Calculated properties

HfSn4Se10 in P-3m1, +0.75% biaxial strain in the (0001) plane by SevenNet-l3i5+D3(BJ) (machine-learned potential) -> volume 26.1 Å³ per atom
C₂H₂N₂S₂ in #61, under 1.5 GPa pressure by r2SCAN+D3(BJ) -> volume 12.8 Å³ per atom [experiment: C2H2N2S2 (Pbca) at ambient pressure: volume 14.53 Å³/atom (296 K, diffraction)]
NaIBr₂ in #12 by AM05 -> volume 39.6 Å³ per atom
LiN₃ in #12 by GGA-PBEsol -> volume 10.6 Å³ per atom
Li2LaSbO4 in Imma by SevenNet-0 (machine-learned potential) -> volume 14.1 Å³ per atom
C7H11ClCuN2O in P-1 by r2SCAN+rVV10 -> volume 9.2 Å³ per atom [experiment: volume 9.98 Å³/atom (293 K, diffraction)]
Ca₂Rh₃PdGa₄ in #115 by r²SCAN -> volume 18.1 Å³ per atom
AuPbAs in #156 by HSE06 -> volume 24.3 Å³ per atom
La2CdPtO6 in R-3 by HSE06 -> volume 13.7 Å³ per atom
ScGa₂YN₄ in #25 by GGA-PBEsol -> volume 13.6 Å³ per atom
Cs₂RbCuF₆ in #225 by r²SCAN -> volume 18.9 Å³ per atom
BaSrZnWO6 in F-43m by r²SCAN -> volume 13.0 Å³ per atom
KSn₂Br₅ in #140 by r2SCAN+rVV10 -> volume 30.8 Å³ per atom
Li₂MoS₄ in #227 by HSE06 -> volume 20.2 Å³ per atom
LaGa4Al in Cmcm by r²SCAN -> volume 20.2 Å³ per atom
MnTi₂S₄ in #160 by r²SCAN -> volume 19.2 Å³ per atom
PbSi₃Ge₄ in #160, (0001) in-plane biaxial strain of -0.75% by GGA-PBEsol -> volume 23.2 Å³ per atom
La4FeSb2Se10 in Pbcm by r2SCAN+rVV10 -> volume 25.2 Å³ per atom [experiment: volume 25.19 Å³/atom (293 K, diffraction)]
CaPdSnGe in #36 by GGA-PBEsol -> volume 20.7 Å³ per atom
Dy₃Cu₂Ga₃ in #63 by r²SCAN -> volume 19.8 Å³ per atom
Ti₃Fe₅P₄ in #6 by r²SCAN -> volume 12.2 Å³ per atom
La₃Y₂LuSe₃S₃ in #8 by BEEF-vdW -> volume 24.7 Å³ per atom
HBr phase III in Cmc21, +1.2% biaxial strain in the (001) plane by rev-vdW-DF2 -> volume 22.2 Å³ per atom [experiment: unstrained HBr (Cmc21): volume 23.36 Å³/atom (diffraction)]
Ba₂Nd₇P₆ in #166 by GGA-PBEsol -> volume 29.5 Å³ per atom